Computed values

r²SCAN gives Y12Ga7 (space group Im-3, #204) a net magnetization of 0.0 μ_B/atom.
r²SCAN+rVV10 predicts that LiBe2(BO3)Cl2 (space group R3, #146) has an average volume per atom of 15 Å^3/atom.
PBEsol predicts that BeZnS2 (space group P-4m2, #115) (-3.6% uniaxial strain along [001]) has a m_h* (harmonic average over directions) of 0.429 m₀, a G_Hill of 46.11 GPa, an E_VRH of 118.5 GPa, an elastic stiffness coefficient c11 of 158.6 GPa and an elastic stiffness coefficient c12 of 42.49 GPa.
r²SCAN+rVV10 predicts that KGeCl3 (space group P212121, #19) has a calculated bandgap energy of 3.9 eV.
PBE gives Mo (space group Im-3m) an average volume per atom of 16 Å^3/atom. Experiment gives it a volume of 15.57 Å³/atom (diffraction).
r²SCAN, from the optical spectrum gives AlI5 (space group P63/mcm) an ω_p,intra of 3.05 eV.
LDA gives ZrP2 (space group Pnma, #62) a ρ of 5.31 g/cm3 and a DOS at E_F of 0.15 per eV per atom. When it is measured, the density is 5.098 g/cm³ (X-ray).
r²SCAN predicts that CsRb2Ag3Bi2 (space group R3m, #160) has a calculated direct gap E_g^dir of 1.67 eV and a calculated SOC-corrected band gap of 1.17 eV.
r²SCAN+rVV10 predicts that wurtzite GeSi has a conduction-band effective mass of 0.27 m₀.
GW (G0W0@r²SCAN) predicts that K2MgSc2S5 (space group R3m) (start: r²SCAN) has a calculated bandgap energy of 3.0 eV.
G0W0 with spin-orbit coupling predicts that cubic perovskite RbMgF3 (space group Pm-3m, #221) has a calculated bandgap energy of 12.3 eV.
r²SCAN predicts that Mn3TlC (space group Pm-3m, #221) has a ρ of 8.79 g/cm3, an energy above the convex hull of competing phases of 79 meV atom⁻¹, a cohesive energy per atom of 3.86 eV per atom and a DOS at E_F of 0.30 per eV per atom.
r²SCAN gives Pt13In9 (space group C2/m) a ρ of 15.23 g/cm3, an energy above the convex hull of competing phases of 59 meV atom⁻¹, a cohesive energy per atom of 4.87 eV per atom and a DOS at E_F of 0.32 per eV per atom.
LDA gives CsCl-type YZn (-3% uniaxial strain along [001]) an average volume per atom of 21 Å^3/atom. Experiment gives unstrained YZn (Pm-3m) a volume of 22.56 Å³/atom (diffraction).
GW (G0W0@PBEsol) gives wurtzite GaN (space group P63mc, #186) a calculated smallest direct gap of 3.156 eV. When GaN (P63mc) is measured, the band gap is 3.4 eV (bulk).
r²SCAN predicts that LuGaC (space group Cmcm, #63) has an average volume per atom of 15 Å^3/atom.
r²SCAN gives KFeI4 (space group P4/nbm) a ΔH_f of -0.8 eV per atom.
r²SCAN predicts that Y2Cu2Cd (space group P4/mbm, #127) has a ΔH_f of -0.3 eV per atom.
r²SCAN predicts that Lu2IrPt (space group P4/mmm, #123) has a minimum plasma frequency over all directions of 5.07 eV, a maximum directional plasma frequency ω_p,max of 7.13 eV, a Fermi velocity (RMS average) of 8.18 10⁵ m/s, a ρ × λ of 10.6 10⁻¹⁶ Ω m², a resistivity–mean free path product along the most favorable axis of 9.0 10⁻¹⁶ Ω m² and a ρ_0λ along the worst transport axis of 15.7 10⁻¹⁶ Ω m².
PBEsol predicts that CdMnS2 (space group R3m, #160) has a largest local spin magnetic moment μ_spin of 4.079 μ_B.
vdW-DF-cx gives monoclinic AlNbO4(1 0 0) (space group C2/m, #12) (11.6 Å film) a calculated smallest direct gap of 3.296 eV.
r²SCAN predicts that Cd3HgS4 (space group P3m1) (+2% uniaxial strain along [11-20]) has a calculated smallest direct gap of 0.887 eV.
r²SCAN, averaged at 300 K predicts that HgHfCl4 (space group C2/c, #15) has an average effective mass of holes of 1.34 m₀.
r²SCAN+D4 gives ZrNBr (space group R-3m) (remark: without LO-TO splitting) a highest Γ-point phonon frequency of 624 cm⁻¹.